Arsenic (As)
First electron affinity: 78 kJ/mol

Selenium (Se)
First electron affinity: 195 kJ/mol

Bromine (Br)
First electron affinity: 325 kJ/mol

Krypton (Kr)
First electron affinity: no stable anion

Rubidium (Rb)
First electron affinity: 47 kJ/mol

Strontium (Sr)
First electron affinity: 5.0 kJ/mol

Yttrium (Y)
First electron affinity: 30 kJ/mol

Zirconium (Zr)
First electron affinity: 42 kJ/mol

Niobium (Nb)
First electron affinity: 89 kJ/mol

Molybdenum (Mo)
First electron affinity: 72 kJ/mol